Computed values

Crystal & Space group & System & observed & Functional & Remark & Theoretical energy band gap [eV] \\
\hline
SnSiS$_{3}$ & No. 14 & - & - & DFT-HSE06 & - & 2.49 \\
TlBeCrS3 & Cmcm & - & - & DFT-HSE06 & - & 1.72 \\
CBr3F3Ge & C2/m & at 2 GPa & - & HSE06+D3 & - & 4.70 \\
Sn$_{2}$Zn$_{2}$SeTe$_{3}$ & No. 156 & - & - & DFT-HSE06 & - & 0.96 \\
Na$_{5}$AgO$_{4}$ & No. 12 & - & - & DFT-HSE06 & - & 2.78 \\
Na$_{2}$Hg$_{2}$OsO$_{6}$ & No. 12 & - & - & DFT-HSE06 & - & 2.14 \\
HgInPSe & R3m & (11-20) surface, 10.5 Å film & - & DFT-HSE06 & - & 1.45 \\
RbMn$_{3}$AlO$_{8}$ & No. 8 & - & - & DFT-HSE06 & - & 3.26 \\
AgCd2GaSeS3 & Cm & - & - & DFT-HSE06 & - & 1.94 \\
RbRh(SO$_{4}$)$_{2}$ & No. 12 & - & - & DFT-HSE06 & - & 3.44 \\
FrRb$_{2}$Ag$_{3}$Bi$_{2}$ & No. 166 & - & - & DFT-HSE06 & - & 1.40 \\
Zr$_{5}$N$_{6}$ & No. 12 & - & - & DFT-HSE06 & - & 0.00 \\
CoS & I4/m & - & - & DFT (LDA) & - & 0.00 \\
rock-salt SrTe & Fm-3m & on the r2SCAN+rVV10 structure & smallest direct gap 3.6 eV (optical spectroscopy) & evGW0 & - & 3.48 \\
InAl$_{2}$N$_{3}$ & No. 164 & at 6 GPa & - & LAK & - & 3.80 \\
NbSn$_{2}$Se$_{2}$Te$_{4}$ & No. 156 & - & - & DFT-HSE06 & - & 0.00 \\
Pt$_{2}$O$_{3}$ & No. 65 & - & - & DFT-r2SCAN & - & 0.00 \\
BeZnSe$_{2}$ & No. 156 & -4.5% [0001] uniaxial strain, lateral dimensions fixed & - & RS-DDH & - & 3.74 \\
BaAgCuGeS$_{4}$ & No. 82 & - & - & DD-r2SCANH with spin-orbit coupling & - & 2.26 \\
CdAs$_{2}$O$_{6}$ & No. 162 & - & - & DFT-r2SCAN & - & 2.98 \\
In$_{3}$P$_{2}$As & No. 44 & - & - & rVV10 & doubtful: the gap is so narrow that the bands may be crossed or inverted & 0.14 \\
CsTlMoCl$_{6}$ & No. 149 & - & - & DFT-HSE06 & - & 1.22 \\
BaCa$_{3}$Se$_{4}$ & No. 65 & in the unit cell of BaCa$_{3}$S$_{4}$ & - & r2SCAN+rVV10 & - & 1.98 \\
Ag$_{2}$GaBSeS$_{3}$ & No. 1 & - & - & DFT-r2SCAN & - & 1.91 \\
Rb$_{3}$MnIn$_{3}$Br$_{8}$ & No. 166 & - & - & DFT-HSE06 & - & 3.43 \\
Mn2FeWO6 & P1 & - & - & DFT-HSE06 & - & 2.21 \\
Y$_{2}$PtN$_{2}$ & No. 139 & - & - & DFT-HSE06 & - & 0.00 \\
gray tin (Sn) & - & - & band gap 0.0 eV (α (gray tin), zero-gap) & AM05+SOC & - & 0.00 \\
CmPt$_{2}$ & No. 227 & at 12 GPa & - & DFT-HSE06 & - & 0.00 \\
MgTiAg4 & Cmmm & - & - & vdW-DF-cx & - & 0.00 \\
NaPaOS$_{2}$ & No. 63 & - & - & DFT-HSE06 & - & 1.94 \\
tetragonal CaTiO$_{3}$ perovskite & - & [110] axis strained uniaxially by +1.5% & unstrained CaTiO3 (Pnma): band gap 3.6 eV (approximate) & DFT-HSE06 & - & 3.78 \\